First-principles data

r2SCAN+U gives K2NaFeO3 (Cmme) a max. atomic-sphere spin moment ms of 3.66 μB.
r2SCAN gives Mn3Nb2Ni (P6_3/mmc) a max. atomic-sphere spin moment ms of 2.99 μB and a relative energy of the lowest-lying non-altermagnetic spin structure (lowest altermagnet taken as zero) of -40 meV per magnetic atom.
r2SCAN gives AcAlRuO6 (P-31c) a max. atomic-sphere spin moment ms of 1.01 μB.
r2SCAN+U gives CoLa2O6Sn (P2_1/c) a max. atomic-sphere spin moment ms of 2.62 μB and a relative energy of the lowest-lying non-altermagnetic spin structure (lowest altermagnet taken as zero) of -1.0 meV per magnetic atom.
r2SCAN+U gives Cu3O12Se4Tl2 (P-1) a max. atomic-sphere spin moment ms of 0.73 μB.
r2SCAN+rVV10 predicts that F8SnTc2 (C2/m) has a max. atomic-sphere spin moment ms of 0.93 μB.
r2SCAN+U gives CrMgMn3O8 (Cm) a max. atomic-sphere spin moment ms of 3.35 μB.
r2SCAN+U+rVV10 predicts that CoO6Pd2 (P-31m) has a max. atomic-sphere spin moment ms of 1.08 μB.
r2SCAN+rVV10 gives C14H14MnN10 (P-1) a max. atomic-sphere spin moment ms of 4.09 μB.
As measured, CuF2 (monoclinic distorted rutile, P21/c) has an ordered moment of 0.75 μB (for Cu, neutron powder diffraction). r2SCAN+U predicts that rutile copper(II) fluoride (P4_2/mnm) has a max. atomic-sphere spin moment ms of 0.80 μB, a mean spin-splitting energy over the uppermost 1 eV of the occupied bands of 0.092 eV, an average spin splitting in the lowest 1 eV of unoccupied states of 0.063 eV and a relative energy of the lowest-lying non-altermagnetic spin structure (lowest altermagnet taken as zero) of 2.3 meV per magnetic atom.
r2SCAN+rVV10 predicts that Ca3GdSb3 (Cc) has a max. atomic-sphere spin moment ms of 7.07 μB, a mean spin-splitting energy over the uppermost 1 eV of the occupied bands of 0.016 eV, an average spin splitting in the lowest 1 eV of unoccupied states of 0.021 eV and a relative energy of the lowest-lying non-altermagnetic spin structure (lowest altermagnet taken as zero) of 0.3 meV per magnetic atom.
r2SCAN gives ordered W0.5Mo0.5Mn2 (F-43m) a max. atomic-sphere spin moment ms of 2.82 μB.
r2SCAN+U predicts that Cr2F6In (C2) has a max. atomic-sphere spin moment ms of 3.14 μB.
r2SCAN gives P2V3 (Pnma) a max. atomic-sphere spin moment ms of 0.49 μB.
r2SCAN predicts that FeSiTa (P-62m) has a max. atomic-sphere spin moment ms of 2.11 μB.